KNaCe2S4 (space group Imma); HSE06; theoretical electronic band gap 2.5 eV
Hf5Mn4Cu (space group P4/mmm); r2SCAN; net magnetic moment μ 0.5 μB/atom
Mn2B (space group I4/mcm); HSE06; V/N 8 A^3/atom; vs observed: volume 9.29 Å³/atom (diffraction)
Tl2GeIBrCl2 (space group I4mm); r2SCAN with spin–orbit coupling; r2SCAN band gap with spin-orbit coupling 1.47 eV